First-principles data

r2SCAN shifted to the HSE06 gap predicts that KBaInF6 (P-31c) has a long-wavelength index of refraction of 1.45, a high-frequency dielectric constant of 2.09, a n at 589 nm of 1.45, a birefringence Δn at long wavelengths of 0.028, a 589 nm birefringence of 0.029 and a ν_d of 86.

r2SCAN shifted to the HSE06 gap gives Rb6TeO6 (#148) a long-wavelength index of refraction of 1.74, a high-frequency dielectric constant of 3.01, a n at 589 nm of 1.78, a birefringence Δn at long wavelengths of 0.002, a 589 nm birefringence of 0.002 and a ν_d of 22.

r2SCAN+U shifted to the HSE06 gap predicts that CrCoF6 (#2) has a long-wavelength index of refraction of 1.78, a high-frequency dielectric constant of 3.15, a n at 589 nm of 1.95, a birefringence Δn at long wavelengths of 0.068, a 589 nm birefringence of 0.123 and a threshold energy for direct absorption of 1 per micrometer of 2.60 eV.

r2SCAN shifted to the HSE06 gap gives Ni4SrP6 (#15) a long-wavelength index of refraction of 4.84, a high-frequency dielectric constant of 23.4, a n at 589 nm of 5.03, a birefringence Δn at long wavelengths of 0.168, a 589 nm birefringence of 0.862 and a threshold energy for direct absorption of 1 per micrometer of 0.70 eV.

r2SCAN+rVV10 shifted to the HSE06 gap gives C2H7N7O3 (#43) a long-wavelength index of refraction of 1.61, a high-frequency dielectric constant of 2.60, a n at 589 nm of 1.64, a birefringence Δn at long wavelengths of 0.143, a 589 nm birefringence of 0.153 and a ν_d of 39.

r2SCAN shifted to the HSE06 gap predicts that K2SnF6 (P-3m1) has a long-wavelength index of refraction of 1.44, a high-frequency dielectric constant of 2.06, a n at 589 nm of 1.44, a birefringence Δn at long wavelengths of 0.014, a 589 nm birefringence of 0.014 and a ν_d of 97.

r2SCAN shifted to the HSE06 gap gives Nb10Ti2Ba6Si8O51 (#1) a long-wavelength index of refraction of 1.95, a high-frequency dielectric constant of 3.79, a n at 589 nm of 2.00, a birefringence Δn at long wavelengths of 0.057, a 589 nm birefringence of 0.062 and a ν_d of 26.

r2SCAN+U shifted to the HSE06 gap gives FeNiNaF6 (#163) a long-wavelength index of refraction of 1.50, a high-frequency dielectric constant of 2.24, a n at 589 nm of 1.51, a birefringence Δn at long wavelengths of 0.040, a 589 nm birefringence of 0.044 and a ν_d of 42.

r2SCAN+rVV10 shifted to the HSE06 gap predicts that CrLiP2Se6 (#5) has a long-wavelength index of refraction of 2.75, a high-frequency dielectric constant of 7.56, a n at 589 nm of 3.10, a birefringence Δn at long wavelengths of 0.427, a 589 nm birefringence of 0.568 and a threshold energy for direct absorption of 1 per micrometer of 2.33 eV.

r2SCAN shifted to the HSE06 gap predicts that AlInO3 (#148) has a long-wavelength index of refraction of 1.88, a high-frequency dielectric constant of 3.54, a n at 589 nm of 1.91, a birefringence Δn at long wavelengths of 0.008, a 589 nm birefringence of 0.011 and a ν_d of 41.

r2SCAN shifted to the HSE06 gap predicts that kotoite-type cadmium orthoborate has a long-wavelength index of refraction of 1.82, a high-frequency dielectric constant of 3.32, a n at 589 nm of 1.85, a birefringence Δn at long wavelengths of 0.025, a 589 nm birefringence of 0.027 and a ν_d of 43.

r2SCAN+rVV10 shifted to the HSE06 gap gives Li2HfO6H6 (#148) a long-wavelength index of refraction of 1.67, a high-frequency dielectric constant of 2.80, a n at 589 nm of 1.69, a birefringence Δn at long wavelengths of 0.025, a 589 nm birefringence of 0.023 and a ν_d of 61.

r2SCAN+rVV10 shifted to the HSE06 gap gives YSmK2S4 (#10) a long-wavelength index of refraction of 2.16, a high-frequency dielectric constant of 4.66, a n at 589 nm of 2.26, a birefringence Δn at long wavelengths of 0.105, a 589 nm birefringence of 0.133 and a ν_d of 15.

r2SCAN shifted to the HSE06 gap predicts that CsCuS2O8 (#2) has a long-wavelength index of refraction of 2.04, a high-frequency dielectric constant of 4.16, a n at 589 nm of 2.65, a birefringence Δn at long wavelengths of 0.662, a 589 nm birefringence of 1.590 and a threshold energy for direct absorption of 1 per micrometer of 2.24 eV.

r2SCAN+U shifted to the HSE06 gap predicts that Li3Ti3VO8 (C2/m) has a long-wavelength index of refraction of 2.51, a high-frequency dielectric constant of 6.31, a birefringence Δn at long wavelengths of 0.902, a 589 nm birefringence of 0.521 and a threshold energy for direct absorption of 1 per micrometer of 1.33 eV.

r2SCAN+rVV10 shifted to the HSE06 gap predicts that PaTlCsCl6 (#163) has a long-wavelength index of refraction of 1.71, a high-frequency dielectric constant of 2.94, a n at 589 nm of 1.74, a birefringence Δn at long wavelengths of 0.044, a 589 nm birefringence of 0.047 and a ν_d of 37.

r2SCAN shifted to the HSE06 gap predicts that DyKSiS4 (#4) has a long-wavelength index of refraction of 2.13, a high-frequency dielectric constant of 4.53, a n at 589 nm of 2.20, a birefringence Δn at long wavelengths of 0.084, a 589 nm birefringence of 0.099 and a ν_d of 21.

r2SCAN+rVV10 shifted to the HSE06 gap predicts that C12H8F2N2 (#14) has a long-wavelength index of refraction of 1.91, a high-frequency dielectric constant of 3.64, a n at 589 nm of 2.03, a birefringence Δn at long wavelengths of 0.726, a 589 nm birefringence of 0.964 and a threshold energy for direct absorption of 1 per micrometer of 3.34 eV.

r2SCAN shifted to the HSE06 gap + spin-orbit coupling predicts that Ba3BiSb (P21/c) has a long-wavelength index of refraction of 3.18, a high-frequency dielectric constant of 10.1, a n at 589 nm of 3.16, a birefringence Δn at long wavelengths of 0.100, a 589 nm birefringence of 0.087 and a threshold energy for direct absorption of 1 per micrometer of 1.04 eV.

r2SCAN+rVV10 shifted to the HSE06 gap gives C15H9F3O2 (P21) a long-wavelength index of refraction of 1.77, a high-frequency dielectric constant of 3.12, a n at 589 nm of 1.83, a birefringence Δn at long wavelengths of 0.269, a 589 nm birefringence of 0.312 and a ν_d of 17.

r2SCAN+rVV10 shifted to the HSE06 gap gives TiP2Se6 (#43) a long-wavelength index of refraction of 2.74, a high-frequency dielectric constant of 7.53, a n at 589 nm of 3.46, a birefringence Δn at long wavelengths of 0.356, a 589 nm birefringence of 0.637 and a threshold energy for direct absorption of 1 per micrometer of 1.95 eV.

r2SCAN shifted to the HSE06 gap gives IrNaFr2F6 (#225) a long-wavelength index of refraction of 1.62, a high-frequency dielectric constant of 2.63, a n at 589 nm of 1.63, a ν_d of 75, a threshold energy for direct absorption of 1 per micrometer of 4.85 eV and a calculated onset–gap separation (E_onset − E_gap) of 0.43 eV.

r2SCAN shifted to the HSE06 gap gives Cu3SrLi4F12 (#204) a long-wavelength index of refraction of 1.49, a high-frequency dielectric constant of 2.22, a n at 589 nm of 1.50, a ν_d of 87, a threshold energy for direct absorption of 1 per micrometer of 5.75 eV and a calculated onset–gap separation (E_onset − E_gap) of 0.19 eV.

r2SCAN shifted to the HSE06 gap gives BiY2Rb2O6 (#12) a long-wavelength index of refraction of 1.95, a high-frequency dielectric constant of 3.81, a n at 589 nm of 2.08, a birefringence Δn at long wavelengths of 0.191, a 589 nm birefringence of 0.264 and a threshold energy for direct absorption of 1 per micrometer of 2.62 eV.

r2SCAN+rVV10 shifted to the HSE06 gap predicts that AcTlCl (#166) has a long-wavelength index of refraction of 3.72, a high-frequency dielectric constant of 13.9, a n at 589 nm of 4.64, a birefringence Δn at long wavelengths of 0.539, a 589 nm birefringence of 0.047 and a threshold energy for direct absorption of 1 per micrometer of 1.19 eV.

r2SCAN+rVV10 shifted to the HSE06 gap predicts that C12H11ClO4S (#2) has a long-wavelength index of refraction of 1.75, a high-frequency dielectric constant of 3.06, a n at 589 nm of 1.79, a birefringence Δn at long wavelengths of 0.307, a 589 nm birefringence of 0.352 and a ν_d of 25.

r2SCAN+rVV10 shifted to the HSE06 gap predicts that C9H12F9OP (R3c) has a long-wavelength index of refraction of 1.50, a high-frequency dielectric constant of 2.24, a n at 589 nm of 1.50, a birefringence Δn at long wavelengths of 0.003, a 589 nm birefringence of 0.003 and a ν_d of 82.

r2SCAN shifted to the HSE06 gap + spin-orbit coupling predicts that Cd2PbBr6 (#12) has a long-wavelength index of refraction of 2.09, a high-frequency dielectric constant of 4.37, a n at 589 nm of 2.18, a birefringence Δn at long wavelengths of 0.083, a 589 nm birefringence of 0.097 and a ν_d of 16.

r2SCAN shifted to the HSE06 gap predicts that LiGeNbO5 (Pnma) has a long-wavelength index of refraction of 1.91, a high-frequency dielectric constant of 3.64, a n at 589 nm of 1.94, a birefringence Δn at long wavelengths of 0.068, a 589 nm birefringence of 0.073 and a ν_d of 34. Measurements on it find an electronic permittivity of 4.4 (single crystal, along c, polarized IR reflectance).

r2SCAN shifted to the HSE06 gap predicts that BaPdSe2O6 (#15) has a long-wavelength index of refraction of 1.88, a high-frequency dielectric constant of 3.53, a n at 589 nm of 1.92, a birefringence Δn at long wavelengths of 0.210, a 589 nm birefringence of 0.236 and a ν_d of 29.

r2SCAN+rVV10 shifted to the HSE06 gap predicts that In2SmKI6 (#146) has a long-wavelength index of refraction of 2.13, a high-frequency dielectric constant of 4.54, a n at 589 nm of 2.27, a birefringence Δn at long wavelengths of 0.057, a 589 nm birefringence of 0.087 and a ν_d of 9.6.

r2SCAN shifted to the HSE06 gap gives LaNaK2F6 (#14) a long-wavelength index of refraction of 1.43, a high-frequency dielectric constant of 2.03, a n at 589 nm of 1.43, a birefringence Δn at long wavelengths of 0.006, a 589 nm birefringence of 0.006 and a ν_d of 87.